First-principles data

| formula | space group | theory | result | lab value |
|---|---|---|---|---|
| cobalt aluminum oxide (CoAl<sub>2</sub>O<sub>4</sub>) | Fd-3m, No. 227 | HSE06 | max abs(m) in Co atomic spheres 2.51 μB | ordered moment 2.4 μB (spinel, powder, for Co, 1.6 K, zero-field 59Co NMR with measured hyperfine coupling) |
| CaFe<sub>3</sub>Si<sub>4</sub>O<sub>12</sub> | C2, No. 5 | HSE06 | max abs(m) in Fe atomic spheres 3.51 μB | - |
| Sr<sub>3</sub>Al<sub>2</sub>SnO<sub>9</sub> | P-3m1, No. 164 | HSE06 | max abs(m) in O atomic spheres 0.39 μB | - |
| TlTi2Te4 | C2/m | HSE06 | max abs(m) in Ti atomic spheres 0.59 μB | - |